DFT results

[r2SCAN+rVV10] CdInBr2F (space group P21/m): electron effective mass at 10° from [101] = 0.31 m_e, electron effective mass along b = 0.35 m_e, electron effective mass at 4° from [101̄] = 2.3 m_e
[DFT-r2SCAN] tetragonal Zn₇Al (space group I4/mmm): electronic density of states near the Fermi level (within about 0.2 eV) = 0.279 states/eV per atom
[r2SCAN with spin–orbit coupling] monoclinic LiBH₃ (space group C2/m): spin-splitting energy ΔE (VB) = 0.00 meV, VB spin-splitting coefficient α = 0.00 eV Å, spin-splitting energy ΔE (CB) = 0.00 meV, conduction-band spin-splitting coefficient α = 0.00 eV Å
[DFT-r2SCAN] K2CdSnS4 (space group C2), +1.6% uniaxial strain along [010]: longest K–neighbour distance in the first coordination sphere = 3.545 Å, average strain perpendicular to the loading direction = -0.482 %
[DFT-r2SCAN] cubic MnPd₂As (space group Fm3̄m), (211)-oriented surface: γ_surf = 0.9 J m⁻²
[r2SCAN+rVV10] trigonal Sn₅Te₇ (space group P3̄m1), neutral tellurium-site vacancy, Wyckoff position 2d (1/3, 2/3, 0.65), Te-rich conditions: unrelaxed defect formation energy = 1.35 eV
[r2SCAN with spin–orbit coupling] monoclinic CuAlTeS (space group Cc), n-type carriers: 600 K Seebeck coefficient when doped to 1e+18 carriers per cubic centimeter = -584 uV/K, 600 K Seebeck coefficient when doped to 1e+19 carriers per cubic centimeter = -388 uV/K, 600 K Seebeck coefficient when doped to 1e+20 carriers per cubic centimeter = -207 uV/K, 600 K Seebeck coefficient when doped to 1e+21 carriers per cubic centimeter = -74 uV/K
[DFT-r2SCAN] tetragonal SrAu₂Ge₂ (space group I4/mmm) (remark: metallic, and in good metals electrons carry most of the heat): electronic thermal conductivity from the Wiedemann–Franz law at 300 K = 31 W/mK, bulk modulus divided by modulus of rigidity = 2.68, compressional wave velocity = 3.47 km/s, transverse sound velocity = 1.73 km/s, v_m = 1.95 km/s, Debye temperature θ_D = 208 K, κ_ph,min = 0.50 W/mK
[DFT-r2SCAN] monoclinic TiNi₄Ge (space group C2/m) (remark: metallic, and in good metals electrons carry most of the heat): bulk modulus divided by modulus of rigidity = 3.26, compressional wave velocity = 5.80 km/s, transverse sound velocity = 2.71 km/s, v_m = 3.05 km/s, Debye temperature θ_D = 400 K, κ_ph,min = 1.2 W/mK
[a learned potential, on a structure that the potential relaxed and DFT didn't] rhombohedral MgSiB₂O₆ (space group R3̄): MLIP-relaxed volume (no DFT relaxation) = 8.07 Å^3/atom, E_f (MLIP energy and geometry, not DFT-relaxed) = -2.933 eV atom⁻¹, machine-learned force field energy above the hull of competing phases (MLFF-optimised geometry, not optimised by DFT) = 55 meV/atom
[r2SCAN+rVV10] rhombohedral Rb₃Sc₃ZrSe₈ (space group R3̄m): avg. Bader charge (Rb) = 0.80 e, avg. Bader charge (Sc) = 1.82 e, avg. Bader charge (Zr) = 2.09 e, avg. Bader charge (Se) = -1.24 e
[GW (G0W0@r2SCAN)] beta-indium(II) selenide: calculated energy band gap = 1.5 eV [measured: band gap = 1.28 eV]
[r2SCAN+rVV10] interface between Rh (001) and LiCl (001) (remark: this method failed a lab check: a work of adhesion's change between two substrates): work of separation = 0.69 J m⁻², work of adhesion (limited to the metal's work of cohesion) = 0.69 J m⁻², contact angle (CA) = 141 deg
[DFT-r2SCAN] Mg14GaSi (space group P-6m2): Ga 4s orbital occupancy per atom = 1.8, gallium 4s band centre (filled states only, Fermi level at zero) = -6.05 eV, Ga 4p orbital occupancy per atom = 3.5, gallium 4p band centre (filled states only, Fermi level at zero) = -2.66 eV, Si 3p orbital occupancy per atom = 4.0, silicon 3p band centre (filled states only, Fermi level at zero) = -2.78 eV
[r2SCAN+D3(BJ)] ScSiSe3 (space group P-31m): bulk modulus B_0 = 31 GPa
[r2SCAN+rVV10] Sn2GeSe6 (space group R-3): average electron effective mass = 0.32 m_e
[r2SCAN with spin–orbit coupling] BaNiO3-type barium titanium trisulfide, n-type carriers (remark: The undoped crystal's own electrons and holes change the coefficient by 10 μV/K or more up to 10²⁰ per cm³ at 300 K, up to 10²⁰ at 600 K and up to 10²⁰ at 900 K, and the second set's often at heavier doping and lower temperature too. Those values hang on the overlap, and on giving electrons and holes the same relaxation time. r2SCAN can close a real gap. HSE06 gives these bands a gap of 0.17 eV): max. power factor/τ (T = 300 K) = 8.4 ×10¹⁰ W/(m K² s), max. power factor/τ (T = 600 K) = 20 ×10¹⁰ W/(m K² s), max. power factor/τ (T = 900 K) = 23 ×10¹⁰ W/(m K² s)
[DFT-r2SCAN] monoclinic BaSrLaTaO₆ (space group Cm): min. optical phonon freq. at Γ (imag. as negative) = 23.55 cm⁻¹
[DFT-r2SCAN] monoclinic YNbB₃ (space group P2₁/m): stiffness matrix element C46 = 15.5 GPa
[TASK] trigonal Fe₃Al₂Si (space group P3̄m1), biaxially strained by +1% in the (0001) plane (remark: doubtful): magnetic moment = 0.2 μ_B/atom
[DFT-r2SCAN] orthorhombic Mg₈PdAu₂ (space group Immm): Pd-4d N(E_F) per eV per Pd atom = 0.11, Au-5d N(E_F) per eV per Au atom = 0.032
[r2SCAN+rVV10] La3As2Te (space group P-3m1): DOS at the Fermi level = 0.28 per eV per atom
[DFT-HSE06] tetragonal FeAl₅ (space group I4/mcm), substitutional mercury on the aluminum site (2-fold site), 1 of 40 replaced: ΔE_sub = 1.0 eV
[Boltzmann equation in r2SCAN] monoclinic Pd₆B (space group C2/c), temperature: 300: mean relative phonon linewidth at 300 K (BTE, r2SCAN) = 2.29 %, coherence fraction κ_C/(κ_P + κ_C) at 300 K from r2SCAN BTE calculations = 12.66 %
[DFT-r2SCAN] hexagonal YPt₂Sn (space group P6₃/mmc): phonon free energy F_ph(50 K) = 21 meV/atom, phonon free energy F_ph(100 K) = 15 meV/atom, phonon free energy F_ph(200 K) = -11 meV/atom, phonon free energy F_ph(298 K) = -49 meV/atom, phonon free energy F_ph(600 K) = -209 meV/atom, phonon free energy F_ph(1000 K) = -482 meV/atom
[DFT-r2SCAN] Ru3Ba on amorphous ZrO2 (remark: a learned potential made the glass; this method failed a lab check: effective work function on HfO₂): metal gate effective work function = 3.642 eV
[r2SCAN+rVV10] amorphous B68Na17P15 oxide (remark: a learned potential made the glass): isochoric specific heat capacity from harmonic phonons at 500 K = 1.15 kJ/(kg K), isochoric specific heat capacity from harmonic phonons at 600 K = 1.24 kJ/(kg K)
[DFT-r2SCAN] tetragonal SrCo₂As₂ (space group I4/mmm), (001)-oriented surface, half a plane of Sr termination above As: magnetic moment within the atomic spheres of the uppermost Co atoms = 1.15 Bohr magnetons
[r2SCAN+rVV10] monoclinic RbNa₂GaI₄ (space group P2/m): calculated energy band gap = 3.2 eV
[DFT-HSE06] 4H-carborundum, pair made of substitutional vanadium on the silicon site and interstitial hydrogen (remark: shallow levels aren't counted): highest thermodynamically stable charge state = 2 e, min. stable charge state = -2 e
[DFT-r2SCAN] rhombohedral calcium zirconium borate (CaZr(BO₃)₂) (space group R3̄): bulk modulus B_0 = 123 GPa
[DFT-r2SCAN] orthorhombic Ag₂AlF₅ (space group Immm), 300 K: lattice component of thermal conductivity (κ_l) = 2.3 W/mK, lattice thermal conductivity κ_pure of isotopically pure material = 2.3 W/mK, phonon thermal conductivity for a grain size of 100 nm = 2.1 W/mK, thermal diffusivity due to phonons = 0.85 mm²/s, volumetric heat capacity at constant volume = 2.70 MJ/(m³ K), anharmonic phonon line width in % of frequency (heat-capacity-weighted average) = 7.6